Computed values

compound  symmetry  case  experimental value  theory  result
Cu3 Ni2 Pd1  R-3m  -  -  r²SCAN  saturation magnetisation μ_0M_s 0.19 T; degree of spin polarisation at the Fermi energy -55 %
Ag3 Sr2  Immm  -  -  r²SCAN  worst-axis resistivity scaling figure of merit ρ0 × λ 29.0 ×10⁻¹⁶ Ω m²
Co3 Cu1 Nb1 Ta1  R3m  +3% (0001) biaxial strain  -  HSE12s  calculated band-gap energy 0.00 eV
Mn13 Si3  P4mm  -  -  r²SCAN  DOS at the Fermi level 0.61 per eV per atom
Pt1 Te1  R-3m  -  -  BEEF-vdW  E_form -0.31 eV/atom
C20H22N2NiO10S2  P-1  -  -  r2SCAN+rVV10  rigidity modulus 10.1 GPa; Young's modulus of elasticity 26.0 GPa; Poisson ratio 0.29; theoretical density 1.73 g/cm³; hydrostatic bulk modulus 17.2 GPa; universal anisotropy index A^U 5.8
Co1 Ni2 Si2 Ti1  P2_1/m  -  -  GGA-PBEsol  compression modulus 208 GPa
Gd2 Mg1 O2 Se2  P4_2/nmc  -  -  r²SCAN  calculated band-gap energy 2.92 eV
Ag1 F4 Pb1  I4/mcm  -  -  r2SCAN shifted to the HSE06 gap  calculated optical absorption onset relative to Eg 0.11 eV; direct optical absorption onset E_onset at 10 μm⁻¹ 2.40 eV; absorption coefficient at 589 nm from direct transitions 0.00 per μm; photovoltaic efficiency limit of a 0.5 μm film from direct optical transitions 17.7 %
Ca3 Mg1 O4  Cmmm  -  Ca3 Mg1 O4 (alloy, Fm-3m): static permittivity = 10 (film, 15 nm, capacitance-voltage)  r²SCAN  low-frequency dielectric constant 17.7
At2 Br1 Y1  C2/m  -  -  r2SCAN+rVV10  yttrium 4d occupation number per atom 1.7; astatine 6p occupation number per atom 5.3; normalized first moment of the occupied At 6p projected density of states about the VBM -1.54 eV; bromine 4p occupation number per atom 5.4; normalized first moment of the occupied Br 4p projected density of states about the VBM -2.84 eV
Ag1 Cl8 Cs1 Ga2  P-3  -  -  r2SCAN+rVV10  in-plane electron effective mass m*ab 0.48 m_0; effective mass of electrons along the crystallographic c axis 0.52 m_0
LaNi2Ga2  Fddd  -  -  r²SCAN  unscreened Drude plasma energy 3.38 eV; smallest eigenvalue of the unscreened plasma frequency tensor 2.90 eV; lowest volume plasmon energy Ep 13.65 eV; Q_LSP (−ε′/ε″) at 633 nm 0.20; opaque-surface solar absorptance α_sol 42 %; visible light transmittance of a 10 nm film 34 %
Cu1 Ir3 Rh12  P4/mmm  -  -  r²SCAN  average Bader volume per Rh atom 13.6 Å³; average Bader volume per Ir atom 15.2 Å³; average Bader volume per Cu atom 10.6 Å³
Ti5Sn3As  P63/mcm  -  -  r²SCAN  average partial charge on titanium by Bader partitioning 1.12 e; average partial charge on tin by Bader partitioning -1.43 e; average partial charge on arsenic by Bader partitioning -1.31 e
Nb2 Ta1 W8  C2/m  -  -  r²SCAN  C46 0.7 GPa